Calculated properties

SrLaMnSnO6 [P1] by r2SCAN+U → first-neighbor distance r(Mn–O) 1.93 Å, first-neighbor distance r(Sn–O) 2.02 Å, first-neighbor distance r(La–O) 2.42 Å, first-neighbor distance r(Sr–O) 2.50 Å
Ag (100) deposited on XeF2 (101) by r2SCAN+rVV10 with HSE06 band edges (remark: this method failed a lab check: a barrier's change between two metals on one substrate) → n-SBH 0.873 eV, p-SBH 3.01 eV
Pt6MnLi5 [Immm], without spin polarization by DFT (PBEsol) → volume 13.2 Å³/atom
ScRbI4O12 [C2] by hybrid DFT (HSE06) → ρ_calc 4.290 g/cm^3, nearest-neighbor distance averaged over all atoms 1.866 Å, a 13.22 Å, lattice constant b 5.601 Å, unit-cell edge length c 9.249 Å, lattice parameter β (conventional cell) 110.2 °
Nb7S12F [P31m] by r2SCAN+rVV10 → bulk modulus K 31 GPa
Sn2PSe [R-3m] by DFT (r2SCAN) → intensity reflection coefficient at 450 nm 66 %, intensity reflection coefficient at 550 nm 69 %, intensity reflection coefficient at 633 nm 63 %, intensity reflection coefficient at 650 nm 63 %
BaAuZn [P-6m2] by DFT (r2SCAN) → optical absorption per unit volume of a small spherical particle in water between 400 and 700 nm 31 μm²/μm³, optical absorption per unit volume of a small spherical particle in water between 700 and 1350 nm 7.5 μm²/μm³
NbV4 [R-3m] by DFT (PBEsol) → DOS within ~0.2 eV of E_F 1.687 states/eV per atom
amorphous AlN, point defect Ta_{Al}, mean across sites by hybrid DFT (HSE06) (remark: this method missed its lab check in oxides; a learned potential made the glass; only 3 of 6 sites gave a value; often inside a band) → vertical charge transition level above the VBM, charge 0 to -1 3.90 eV, vertical defect level below E_c, charge state 0 to -1 -0.40 eV
KErTe2 (10-14)/SiO2 (101) (I-42d) interface by r2SCAN+rVV10 → closest atomic contact across the interface 2.24 Å
Mg2Au3Al [Cmmm], (010) surface, ending in Mg over Au by DFT (r2SCAN) → surface energy 0.83 J m-2
SiSn [P-6m2], at 2 GPa by DFT (PBEsol) → frequency of the lowest Γ-point optical mode (negative values denote imaginary frequencies) 38.40 1/cm, average lattice thermal conductivity at 300 K 46.36 W/m-K, lattice thermal conductivity κ_⊥ (normal to c) at 300 K 51.88 W/m-K, κ_L,c(300 K) 35.34 W/m-K, average lattice thermal conductivity of the isotopically pure crystal at 300 K 52.77 W/m-K
Au2CoF8 [P2_1/c] by r2SCAN+U → elastic constant C44 16.8 GPa, elastic constant C55 31.5 GPa, elastic constant C66 8.5 GPa, elastic constant C15 -3.4 GPa, elastic constant C25 -1.5 GPa, elastic constant C35 9.7 GPa
InMnY4 [C2/m] by DFT (r2SCAN) → net spin moment 0.00 μB per atom
Ag2CdI2Br2 [Pmn21] by r2SCAN+rVV10 → mean Ag Bader volume 25.0 Å^3, mean Cd Bader volume 21.8 Å^3, mean I Bader volume 44.8 Å^3, mean Br Bader volume 37.1 Å^3
IrSb3 [Im-3] by DFT (r2SCAN) → frequency of the lowest Γ-point optical mode (negative values denote imaginary frequencies) 85.47 1/cm, average lattice thermal conductivity at 300 K 17.32 W/m-K, average lattice thermal conductivity of the isotopically pure crystal at 300 K 17.51 W/m-K [measured: thermal conductivity = 16 W/(m K) (300 K)]
VMgTlO4 [F-43m] by hybrid DFT (HSE06) → calculated band-gap energy 5.02 eV
Sc2Se2Te [Immm] by DFT (r2SCAN) → electron effective mass 0.60 m_0
Sn5Ce3 [Cmcm] by DFT (r2SCAN) → unscreened plasma frequency 2.06 eV, v_F,rms 2.33 ×10⁵ m/s, ρλ 30.2 ×10⁻¹⁶ Ω m², lowest plasma frequency ω_p 1.89 eV, largest principal plasma frequency 2.26 eV, product of resistivity and electron mean free path along the most favourable axis 26.6 ×10⁻¹⁶ Ω m²
Al2Zn3Sr2 [C2/m] by DFT (r2SCAN) → real part of the dielectric function at 633 nm -6.7, imaginary relative permittivity (2nk) at 633 nm 23
P63/mmc Mg(0001) on P63/mmc CuScO2(10-10) by r2SCAN+rVV10 with HSE06 band edges (remark: this method failed a lab check: a barrier's change between two metals on one substrate) → n-SBH 0.904 eV, p-SBH 2.75 eV
TiY2N3 [Immm] by DFT (r2SCAN) → formation energy from the elements -1.80 eV/atom
In2AgPSe2 [I-4m2], point defect Sr_{Ag}, in the growth limit that most favours this defect by r2SCAN+rVV10 with HSE06 band edges → formation energy with the Fermi level at midgap 1.10 eV
L12 AlCu3 by MACE-MPA-0 (machine-learned potential) → bulk modulus K 133 GPa